hafnium tantalum nitride (Hf3TaN2) (space group P-3m1, trigonal) / r2SCAN, intrinsic part, bands filled at 300 K / r2SCAN SHC: -569 ħ/e S/cm / SHC for spin along the spin-current direction (r2SCAN): 34 ħ/e S/cm
europium nickel silicide (EuNiSi2) (space group Cmcm, orthorhombic), (110)-oriented surface, top layer Eu, then Si / r2SCAN / work function φ: 2.79 eV
iron aluminum silicide (Fe8Al2Si) (space group C2/m, monoclinic), V_{Si} (q = 0) center, Si-rich / r2SCAN (remark: ends as Fe on Si's site beside a vacancy of Fe) / ΔE_f without atomic relaxation: 2.97 eV / change in net magnetisation: 0.6 Bohr magnetons
MgRb2IBr3 (space group Immm, orthorhombic) / r2SCAN+rVV10 shifted to the HSE06 gap / long-wavelength index of refraction: 1.74 / ε_inf: 3.02 / optical constant n at 589 nm: 1.77 / long-wavelength birefringence: 0.027 / optical birefringence at 589 nm: 0.032 / ν_d: 31
YIr2B2 (space group Fddd) / r2SCAN / calculated band-gap energy (incl. SOC): 0.00 eV
CmTaO4 (space group P2/c, monoclinic) / r2SCAN / electron occupation of the 2p subshell per oxygen atom: 4.8 / VBM-referenced center of mass of the occupied O 2p partial DOS: -2.94 eV
Cd4InGaAs2S4 (space group Cm) / r2SCAN+rVV10 / formation enthalpy: -0.64 eV per atom
AuAg2 (space group Immm), Cd substituting for Au, 1 in 9 / SevenNet-l3i5 (machine-learned potential) / energy of substitution: -0.13 eV
Sc2GaAlN4 (space group P4/mmm), at 4.5 GPa / BEEF-vdW / mean atomic volume: 10.3 A^3/atom
Sr-Ag-In compound SrAgIn3 (space group I4mm, tetragonal) / r2SCAN / Sr 4d partial density of states at the Fermi level per eV per Sr atom: 0.36 / Ag 4d partial density of states at the Fermi level per eV per Ag atom: 0.051 / In 5s partial density of states at the Fermi level per eV per In atom: 0.059 / In 5p partial density of states at the Fermi level per eV per In atom: 0.39
calcite-type GaBO3, under uniaxial strain of +1.6% in the [0001] direction / HSE06@PBE / calculated minimum direct band gap: 5.914 eV
TeSe2 (space group P1, triclinic) / r2SCAN+rVV10 / ΔE_hull: 36 meV atom⁻¹ / cohesive energy per atom: 2.61 eV per atom / theoretical density: 5.18 g/cm^3 / SOC-corrected formation energy: 0.023 eV per atom
Cr-Re-Ni compound CrReNi8 (space group P4/m, tetragonal) / BEEF-vdW / D(E) averaged from about 0.2 eV below to about 0.2 eV above E_F: 1.113 states/eV per atom
EuGe2-type BaSi2, at p = 1 GPa / LDA / mean atomic volume: 23.5 A^3/atom; vs observed: BaSi2 (P-3m1) at ambient pressure: volume 25.20 Å³/atom (diffraction)
tantalum telluride (TaTe2) (space group R3m, rhombohedral), at p = 6 GPa / optB88-vdW / D(E) averaged from about 0.2 eV below to about 0.2 eV above E_F: 0.873 states/eV per atom / mean carrier speed at the Fermi energy: 2.730 10⁵ m/s
orthorhombic Ru2Si3 / HSE06 + spin-orbit coupling / σ_aa/τ at zero doping and T = 600 K: 8.4e-05 ×10¹⁸ per Ω m s / σ_aa/τ at zero doping and T = 900 K: 0.0049 ×10¹⁸ per Ω m s / conductivity-to-relaxation-time ratio (undoped, b direction, 600 K): 0.00023 ×10¹⁸ per Ω m s / conductivity-to-relaxation-time ratio (undoped, b direction, 900 K): 0.014 ×10¹⁸ per Ω m s / conductivity-to-relaxation-time ratio (undoped, c direction, 600 K): 0.00014 ×10¹⁸ per Ω m s / conductivity-to-relaxation-time ratio (undoped, c direction, 900 K): 0.0084 ×10¹⁸ per Ω m s
amorphous IGO (In:Ga = 64:36) / r2SCAN+rVV10 (remark: a learned potential made the glass; this method failed its lab check; its conductivities tend to be low) / Allen-Feldman thermal conductivity at 100 K: 0.454 W/m·K / Allen-Feldman thermal conductivity at 150 K: 0.596 W/m·K / Allen-Feldman thermal conductivity at 200 K: 0.693 W/m·K / Allen-Feldman thermal conductivity at 250 K: 0.760 W/m·K / Allen-Feldman thermal conductivity at 400 K: 0.862 W/m·K / Allen-Feldman thermal conductivity at 500 K: 0.892 W/m·K
CdF2(111) (Fm-3m) on ZrMo2O8(20-1) (C2/c) / r2SCAN+rVV10 / interfacial work of separation: 1.45 J/m² / minimum atom–atom distance between film and substrate: 2.03 Å / interface dipole potential: -1.12 eV
ZnAgPO4 (space group P21, monoclinic), Li_{Zn} center, site 2a: 0.48 0.69 0.17 / r2SCAN with HSE06 band edges (remark: further charges may be stable) / no. of unpaired e⁻ (charge 0): 1 / no. of unpaired e⁻ (charge -1): 0.00
Ti-Ta-W compound TiTa2W8 (space group C2/m, monoclinic) / r2SCAN / electronic density of states N(E_F) with SO coupling: 0.49 per eV per atom / spin-orbit-corrected cohesive energy E_coh: 7.38 eV per atom
neptunium oxide (Np2O5) (space group C2/c, monoclinic) / HSE06 / calculated smallest direct gap: 3.20 eV
lithium boride (Li2B) (space group Cmcm, orthorhombic) / rev-vdW-DF2 / theoretical density: 0.99 g/cm^3 / formation energy with respect to competing phases: 81 meV atom⁻¹ / DOS at E_F: 0.26 per eV per atom
TiP2O6F2 (space group P-3, trigonal), 300 K / r2SCAN+rVV10 / lattice thermal conductivity κ_L of an individual 100 nm crystallite along the a axis: 3.9 W/m·K / lattice thermal conductivity along the b axis within a single 100 nm grain: 3.9 W/m·K / lattice contribution to the thermal conductivity along c within one grain of size 100 nm: 0.81 W/m·K
calcium lanthanum rhodium oxide (Ca3LaRhO6) (space group R-3c, rhombohedral), n-type carriers / HSE06 + spin-orbit coupling / thermopower at 600 K for a doping level of 1e+18 cm⁻³: -825 uV/K / thermopower at 600 K for a doping level of 1e+19 cm⁻³: -627 uV/K / thermopower at 600 K for a doping level of 1e+20 cm⁻³: -428 uV/K / thermopower at 600 K for a doping level of 1e+21 cm⁻³: -228 uV/K
B2 AgSc / r2SCAN / reflectivity at 450 nm: 38 % / reflectivity at 550 nm: 31 % / reflectivity at 633 nm: 43 % / reflectivity at 650 nm: 46 %
Bi6GeSe10 (space group R-3m) / HSE06 + spin-orbit coupling / thermoelectric power of the undoped crystal parallel to the a axis at 300 K: -116 uV/K / thermoelectric power of the undoped crystal parallel to the a axis at 600 K: -102 uV/K / thermoelectric power of the undoped crystal parallel to the a axis at 900 K: -99 uV/K
lithium vanadium oxide (LiV4O10) (space group Pmn21, orthorhombic) / r2SCAN+U / total magnetic moment per atom: 0.00 μ_B/atom
lanthanum cerium mercury oxide (LaCeHgO2) (space group I4mm, tetragonal) / r2SCAN / unscreened free-electron (Drude) plasma energy: 3.07 eV / minimum unscreened ħω_p over polarizations: 1.68 eV / position of the lowest plasmon resonance: 12.82 eV / solar absorptance of an opaque sample: 57 % / T_lum (film thickness 10 nm): 69 % / hyperbolic spectral bandwidth Δ(ħω): 0.05 eV
lanthanum yttrium cobalt boride (LaYCo4B4) (space group P4/mmm, tetragonal) / r2SCAN / B_0: 147 GPa
DyNiSO7H3 (space group Pnma, orthorhombic), 300 K / r2SCAN+U / median mean free path of heat carriers: 13 nm / median speed of heat-carrying phonons: 2.7 km/s / median relaxation time of heat-carrying phonons: 4.6 ps
Fm-3m MnS(100) on Cmce Ta3I7(001) / r2SCAN+rVV10 / interfacial work of separation: 0.24 J/m² / minimum atom–atom distance between film and substrate: 3.02 Å / interface dipole potential: 0.31 eV
Ba2BiV3O11 (space group P21/c) / r2SCAN / ratio of bulk modulus to shear modulus: 2.63 / longitudinal acoustic velocity: 4.30 km/s / transverse elastic wave velocity v_t: 2.16 km/s / Debye sound velocity v_D: 2.42 km/s / Θ_D: 289 K / minimal lattice thermal conductivity (k_min): 0.77 W/m·K